{"formula": "MnCuAu5", "sg": "P4/mmm", "xc": "r²SCAN", "mean net atomic charge of Mn from Bader analysis [e]": 1.11, "mean net atomic charge of Cu from Bader analysis [e]": 0.36, "mean net atomic charge of Au from Bader analysis [e]": -0.29}
{"formula": "PbPtPuO6", "sg": "P-31c", "xc": "r²SCAN", "6s orbital population per Pb atom (occupied states)": 1.8, "VBM-referenced center of mass of the occupied Pb 6s partial DOS [eV]": -6.01, "6p orbital population per Pb atom (occupied states)": 0.8, "VBM-referenced center of mass of the occupied Pb 6p partial DOS [eV]": -4.24, "5d orbital population per Pt atom (occupied states)": 7.6, "VBM-referenced center of mass of the occupied Pt 5d partial DOS [eV]": -4.57}
{"formula": "TlSn2VF8", "sg": "P-1", "xc": "r²SCAN+U", "distance to the convex hull [meV per atom]": 46, "volumetric mass density [g/cm3]": 5.45, "E_form (SOC) [eV per atom]": -2.557}
{"formula": "LiTiPb2O6", "sg": "I4/m", "xc": "rMS-RPBEl", "remark": "doubtful: it includes the strain energy of another functional's geometry", "ΔEf [eV per atom]": -1.3}
{"formula": "CaMg2AgIn4", "sg": "R-3m", "xc": "r²SCAN", "spectral position of the reflectivity minimum [nm]": 520, "reflectivity at the bottom of the spectral dip [%]": 69}
{"formula": "α-NaFeO2-type potassium bismuth sulfide", "case": "Bi(K), under the most favorable growth conditions for the defect", "xc": "r²SCAN+rVV10 with HSE06 band edges", "remark": "further charges may be stable", "energy of defect formation with the Fermi level at the gap centre [eV]": -0.60}
{"formula": "ordered In1.5Ga0.5O3", "sg": "Ia-3", "case": "spin-unpolarized", "xc": "r²SCAN", "volumetric mass density [g/cm3]": 6.91, "E_coh per atom [eV per atom]": 4.58}
{"formula": "ScTiO", "sg": "P-3m1", "case": "(10-14) surface", "xc": "r²SCAN", "WF [eV]": 3.3}
{"formula": "WMo2Se2S4", "sg": "P-6m2", "xc": "r²SCAN+rVV10", "electron band mass [m_0]": 0.66}
{"formula": "rhombohedral PdCoO2 (0001)/hexagonal BN (0001)", "xc": "r²SCAN+rVV10", "minimum distance across the interface d_min [Å]": 2.17, "interface dipole Δ [eV]": 1.28}
{"formula": "Cs3Ag2CaBr9", "sg": "P-3m1", "xc": "r²SCAN+rVV10", "reflectance at 450 nm [%]": 4, "reflectance at 550 nm [%]": 5, "reflectance at 633 nm [%]": 23, "reflectance at 650 nm [%]": 22}
{"formula": "Fr3CuAg2As2", "sg": "C2/m", "xc": "HSE06", "theoretical Eg (direct) [eV]": 1.949, "hole eff. mass (directional harmonic avg.) [m_0]": 0.938}
{"formula": "Ti2W2Mn", "sg": "I4/mmm", "xc": "r²SCAN", "EFG tensor eigenvalue Vzz for Ti [×10²¹ V/m²]": 0.35, "titanium electric field gradient (EFG) asymmetry parameter": 0.00, "modulus of the titanium nuclear quadrupole coupling e²Qq/h [MHz]": 2.11, "max. NQR freq. (Ti) [MHz]": 0.453, "EFG tensor eigenvalue Vzz for W [×10²¹ V/m²]": 3.07, "tungsten electric field gradient (EFG) asymmetry parameter": 0.00}
{"formula": "In3GaTe2SeS", "sg": "Cm", "case": "+6.75% [001]/[010] shear strain", "xc": "rVV10", "frequency of the lowest Γ-point optical mode (negative values denote imaginary frequencies) [cm^-1]": 35.63}
{"formula": "Zn5Ir6Al", "sg": "Immm", "xc": "r²SCAN", "bulk modulus K [GPa]": 234}
{"formula": "AgZn2GaSe4", "sg": "I-42m", "case": "Zn(Ga)", "xc": "r²SCAN with HSE06 band edges", "remark": "further charges may be stable", "N_unpaired (q = 0)": 1, "N_unpaired (q = -1)": 0.00}
{"formula": "magnesium oxide", "sg": "Fm-3m", "case": "Al(i)", "xc": "HSE06", "remark": "further charges may be stable", "zero-phonon line for hole capture in charge state +2 [eV]": 4.41, "relaxation energy E_rel (hole capture, initial charge +2) [eV]": 2.57, "avg. phonon energy (h⁺ capture at q = +2) [meV]": 51, "S (Huang–Rhys, lower bound) for h⁺ capture at q = +2": 50.8, "classical barrier ΔEb for non-radiative hole capture in the +2 charge state [eV]": 0.33, "emission peak energy for radiative hole capture in charge state +2 [eV]": 1.84}
{"formula": "orthorhombic Sr2Ge", "sg": "Pnma", "xc": "r²SCAN", "stiffness coefficient c44 [GPa]": 15.3, "stiffness coefficient c55 [GPa]": 17.0, "stiffness coefficient c66 [GPa]": 26.8}
{"formula": "LaRhPtSn2", "sg": "P4/nmm", "xc": "r²SCAN", "atomic volume [Å³/atom]": 22}
{"formula": "Rb2Yb2SbP", "sg": "P4mm", "xc": "HSE06", "theoretical lowest direct bandgap [eV]": 1.69, "theoretical band gap with SOC [eV]": 1.12, "theoretical direct band gap with SOC [eV]": 1.18}
{"formula": "Ag2B2SeS3", "sg": "C2", "case": "N(Se), under the most favorable growth conditions for the defect", "xc": "r²SCAN with HSE06 band edges", "E_f(q = 0, EF = E_VBM) [eV]": 3.23, "E_f(q = -1, EF = E_VBM) [eV]": 3.41}
{"formula": "dizirconium carbide", "sg": "P42/mnm", "xc": "r²SCAN", "plasma energy [eV]": 3.99, "√⟨v_F²⟩ [×10⁵ m/s]": 4.08, "λ × ρ0 [×10⁻¹⁶ Ω m²]": 13.3, "smallest principal plasma frequency [eV]": 3.76, "Drude plasma energy (maximum over directions) [eV]": 4.41, "ρλ along the most favorable axis [×10⁻¹⁶ Ω m²]": 11.0}
{"formula": "Ag2Zr(PO4)2", "sg": "P-3", "xc": "r²SCAN", "shear modulus of elasticity [GPa]": 17.7, "Young's modulus [GPa]": 49.0, "transverse contraction ratio": 0.39, "volumetric mass density [g/cm3]": 4.45, "modulus of hydrostatic compression [GPa]": 68.0, "A^U": 3.3}
{"formula": "V2IrC", "sg": "R3m", "xc": "PBEsol", "frequency of the lowest Γ-point optical mode (negative values denote imaginary frequencies) [cm^-1]": 117.4}
{"formula": "Sc2Mg3", "sg": "P4/mmm", "xc": "r²SCAN", "orbital-resolved DOS at EF for Sc 3d (eV⁻¹ per Sc atom)": 1.08}
{"formula": "MoRuNi2", "sg": "I-4m2", "xc": "r²SCAN", "room-temperature resistivity [μΩ cm]": 23}
{"formula": "In2Te5", "sg": "I4/m", "xc": "r²SCAN", "atomic volume [Å³/atom]": 36, "measured": "In2Te5 (C2/c): volume = 35.19 Å³/atom (diffraction)"}
{"formula": "ZrRh5Ga4", "sg": "P4/mmm", "xc": "r²SCAN", "plasma energy [eV]": 4.16, "√⟨v_F²⟩ [×10⁵ m/s]": 5.23, "λ × ρ0 [×10⁻¹⁶ Ω m²]": 17.5, "smallest principal plasma frequency [eV]": 3.64, "Drude plasma energy (maximum over directions) [eV]": 4.40, "ρλ along the most favorable axis [×10⁻¹⁶ Ω m²]": 14.9}
{"formula": "TlCr(SO4)2", "sg": "P-3", "xc": "r²SCAN+U", "TC [K]": 3.9, "MFA critical temperature Tc [K]": 8.1, "paramagnetic Curie temperature θp [K]": 8.1, "width of the magnon spectrum [meV]": 2.1}
{"formula": "Nb2V3Fe", "sg": "R-3m", "xc": "PBEsol", "frequency of the lowest Γ-point optical mode (negative values denote imaginary frequencies) [cm^-1]": 145.9}
{"formula": "non-crystalline aluminum silicon oxynitride (Si/(Al+Si) = 0.45, N/(N+O) = 0.29)", "xc": "r²SCAN+rVV10", "remark": "a learned potential made the glass", "high-frequency dielectric constant ε∞": 3.04, "ε(0)": 7.28}
{"formula": "Sr2GaGeP", "sg": "P21/m", "xc": "r²SCAN + spin-orbit coupling", "remark": "The undoped crystal's own electrons and holes change the coefficient by 10 μV/K or more up to 10¹⁸ per cm³ at 300 K, up to 10¹⁹ at 600 K and up to 10²⁰ at 900 K, and the second set's often at heavier doping and lower temperature too. Those values hang on the gap, and on giving electrons and holes the same relaxation time. r2SCAN usually makes a gap too narrow. HSE06 gives these bands a gap of 0.39 eV", "300 K conductivity-to-relaxation-time ratio (undoped) [×10¹⁸ per Ω m s]": 0.23, "600 K conductivity-to-relaxation-time ratio (undoped) [×10¹⁸ per Ω m s]": 2.1, "900 K conductivity-to-relaxation-time ratio (undoped) [×10¹⁸ per Ω m s]": 5.4}